compound, symmetry, case, method, remark, calculated band gap [eV], lab value
FeVTa₆, I4/mmm, -, HSE06 hybrid DFT, -, 0.00, -
Pu₃PaK₄O₁₂, I4/mmm, -, r2SCAN meta-GGA, -, 0.57, -
C₂₈H₃₂CdO₉, C2, -, r²SCAN+rVV10, -, 3.04, -
ZrSe₂O₆, P3̄m1, -1.5% (0001) biaxial strain, DSH, -, 6.65, -
Ge6Se5Te, C2/m, +1% uniaxial strain along [010], mBJ, -, 0.24, -
Cu2HfSe2S, C2/m, -, HSE06 hybrid DFT, -, 1.42, -
InAl₃S₄F₄, P3m1, -, HSEsol, -, 4.53, -
W₂HfO₈, P3̄m1, start: r²SCAN, GW (G0W0 from r²SCAN), -, 6.33, -
YPdAg4, R3m, -, HSE06 hybrid DFT, -, 0.00, -
MoWSe₄, Pmma, -, HSE06 hybrid DFT, -, 1.41, "Mo0.5W0.5Se2 (monolayer, P63/mmc): optical gap 1.65 eV (monolayer, 12 K, photoluminescence)"
GaVO4, F-43m, -, LAK, -, 3.84, -
AlV₃, P4/mmm, -2.4% (100) biaxial strain, WC, -, 0.00, "unstrained AlV3 (phase not stated): band gap 0 eV (a metal, no gap)"
ErNiAl, P-62m, -, r2SCAN meta-GGA, 4f levels left out, 0.00, -
HgAg₂SiS₄, Pmn2₁, -, GW (G0W0 from r²SCAN), -, 1.73, -
MnWP, P2₁/m, -, r2SCAN meta-GGA, -, 0.00, -
Pb₅STe₄, R3m, -, HSE06 hybrid DFT, -, 1.02, -
Al₂IrGd, Cmcm, -, r2SCAN meta-GGA, -, 0.00, -
C₄H₈BF₄N₅, P1̄, -, r²SCAN+rVV10, -, 4.22, -
UK₂Sb₂S₆, C2/m, -, HSE06 hybrid DFT, -, 2.25, -
RhZrAs, Pnma, -, r2SCAN meta-GGA, -, 0.00, -
inverse spinel Ga₂CoO₄, Imma, structure from r2SCAN with a Hubbard U correction, LC-ωPBE, -, 8.09, "Ga2CoO4 (spinel, Fd-3m): band gap 3.55 eV"
Mg₄CaSrO₆, C2/m, +0.5% (001) biaxial strain, DD-RSH-CAM, -, 6.52, -
Y₅O₁₀Te₂Cl₃, C2/m, -, r2SCAN meta-GGA, -, 3.99, -
Zn₅Pb₂S₅Se₂, R3m, -, r2SCAN meta-GGA, -, 0.65, -